Calculated properties

cubic NaLiSeO4 (F-43m, cubic)
functional: DSH
calculated lowest direct band-gap energy E_dir: 8.565 eV

triclinic W9Se13S17 (P1, triclinic)
functional: r²SCAN+rVV10
B0: 35 GPa

hexagonal NaNbSe2 (P-6m2, hexagonal)
functional: DFT-PBEsol
volume: 20.0 Å^3/atom
experimental value: NaNbSe2 (P63/mmc): volume = 20.10 Å³/atom (diffraction)

cubic Si (I-43m, cubic)
functional: r²SCAN shifted to the HSE06 gap
direct absorption coefficient at 589 nm: 1.1 per μm
ideal solar cell efficiency for a 0.5 μm thick absorber with direct absorption only: 18.3 %